OsInO4 (P2_12_12, no. 18)
functional: r²SCAN
max. atomic moment: 1.14 Bohr magnetons
saturation magnetic polarisation Js: 0.00 T
E(lowest non-FM order) − E(FM): -203.4 meV per magnetic atom

cristobalite-type boron arsenate, (001) plane strained biaxially by +1.5%
functional: MACE-MPA-0 (machine-learned potential)
average volume per atom: 12.6 Å³/atom
experimental value: unstrained BAsO4 (I-4): volume = 11.26 Å³/atom (diffraction)

MoS2 doped to 10^18.35 cm⁻³ with arsenic and grown at 1000 °C with the anion chemical potential a fraction 1 of the way from the anion-poor to the anion-rich limit
functional: HSE06 defect energies with mass action
log₁₀ of the free-hole density nh in cm⁻³: 17.43
supersaturation of the dopant: 0.796 eV

ordered Si0.5Ge0.5 (P3m1, no. 156), under uniaxial strain of +2.4% in the [11-20] direction
functional: PET-OMat-S (machine-learned potential)
lowest zone-center optical phonon frequency (negative if imaginary): 57.35 cm^-1

ScH2 (scandium dihydride) (Fm-3m, no. 225), cell parameters taken from LuH2
functional: PBE
remark: without LO-TO splitting
highest Γ-point phonon frequency: 1024 cm^-1

CsFeC3N3(111) surface (Fm-3m, no. 225), without spin polarization
functional: r²SCAN+rVV10
surface energy γ: 1.22 J/m^2

BaSb2O6 (barium antimonate) (P-31m, no. 162)
functional: LDA (VWN)
computed electronic band gap: 2.95 eV

AlScMgO4 (R3m, no. 160), (0001) plane strained biaxially by +1.5%
functional: MACE-MPA-0 (machine-learned potential)
strain energy: 4.532 meV atom⁻¹
avg. in-plane stress (+ = tension): 4.232 GPa

SnBr2 (Pmn21)
functional: r²SCAN
E_f: -0.79 eV atom⁻¹
experimental value: SnBr2 (Pnma): formation enthalpy = -61.4 kcal/mol (298 K)

CdEuO2 (R-3m, no. 166)
functional: r²SCAN
ρ_calc: 8.28 g/cm^3
energy above the lowest-energy combination of other phases: 159 meV atom⁻¹
cohesive energy of the solid: 4.35 eV atom⁻¹
DOS at the Fermi level: 0.64 per eV per atom

1T-TiSe2 (P-3m1)
functional: PET-OMAD-S (machine-learned potential)
remark: doubtful: it includes the strain energy of another functional's geometry
E_f: -1.14 eV atom⁻¹

WTa2SiC (Cmcm, no. 63)
functional: r²SCAN
E_f: -0.45 eV atom⁻¹

BiLuO2Cl2 (P4mm, no. 99)
functional: HSE06
computed minimum vertical gap between the valence and conduction bands: 4.11 eV

ScCu2Al (Fm-3m)
functional: PBEsol with the coupling to phonons
Sommerfeld coefficient: 4.74 mJ/(mol K²)

RePN4 (R-3m, no. 166)
functional: r²SCAN+rVV10
magnetic moment: 0.00 μ_B/atom

B2 PtSc (Pm-3m, no. 221), wavelength: 633, thickness: 10
functional: PBE, from the optical spectrum
ωp,intra: 7.09 eV

Cu2Ba (P6/mmm, no. 191)
functional: r²SCAN
E_f: 0.01 eV atom⁻¹

Ni3Pd2, (100) thin film, approx. thickness: 7 Å, orientation: {211} (parent cubic basis), substitution: Pt for outermost Pd
functional: PW91
density of electronic states g(E) within roughly 0.2 eV on either side of the Fermi level: 1.747 states/eV per atom
spin polarization ratio near the Fermi energy: -68.61 %
highest spin moment of any atom: 0.799 Bohr magnetons

zinc-blende AlAs (F-43m)
functional: PET-OMat-S+D3(BJ) (machine-learned potential)
remark: without LO-TO splitting
highest Γ-point phonon frequency: 360 cm^-1
experimental value: highest zone-centre phonon = 363 cm⁻¹ (zinc blende, Raman)

NaAlGeO4 (I-4)
functional: HSE06
computed minimum vertical gap between the valence and conduction bands: 6.16 eV

rocksalt hafnium mononitride
functional: PBEsol
highest Γ-point phonon frequency of the simulation cell: 512.1 cm^-1
ν_VRH: 0.258
longitudinal sound velocity vl (polycrystalline): 6.062 km s⁻¹
vt (polycrystal): 3.463 km s⁻¹
θD from elastic constants: 509.5 K
experimental value: Poisson's ratio = 0.25 (cubic), Debye temperature = 421 K (calorimetric)

NaTe (P6_3/mmc, no. 194)
functional: r²SCAN
average volume per atom: 32.3 Å³/atom

1T-palladium ditelluride, (0001) plane strained biaxially by +1.2%
functional: PBEsol
average volume per atom: 24.1 Å³/atom
experimental value: unstrained PdTe2 (P-3m1): volume = 23.90 Å³/atom (113 K, diffraction)

NiCoO2 (R-3m)
functional: r²SCAN
ρ_calc: 6.72 g/cm^3
cohesive energy of the solid: 4.88 eV atom⁻¹